Band gap: theory against experiment

Pu (I4/mmm). Experiment gives 0 eV (δ', metallic, no gap). Calculations give 0.00 eV with r²SCAN and 0.00 eV with PBE.

KAg3Se2 (C2/m). In the lab it is 1.0 eV (optical gap, roughly, an indirect gap, at an unstated temperature, by UV–vis spectroscopy). Calculations give 0.00 eV with PBE, 0.75 eV with HSE06 with spin-orbit coupling, 0.91 eV with mBJ, 0.00 eV with LDA and 0.00 eV with WC.

CuTaN2 (R-3m). Experiment gives 1.5 eV (delafossite, powder, diffuse reflectance). Calculations give 0.53 eV with r²SCAN, 0.27 eV with PBEsol, 0.34 eV with LDA and 0.54 eV with rSCAN.

Ca3GeO (Imma). In the lab it is 0.8 eV (optical gap, from a Tauc plot for a direct gap, at room temperature, by diffuse reflectance, on a pressed powder). Calculations give 2.96 eV with CAM-B3LYP, 0.62 eV with HSE06, 0.46 eV with mBJ, 0.39 eV with r²SCAN and 0.00 eV with LDA.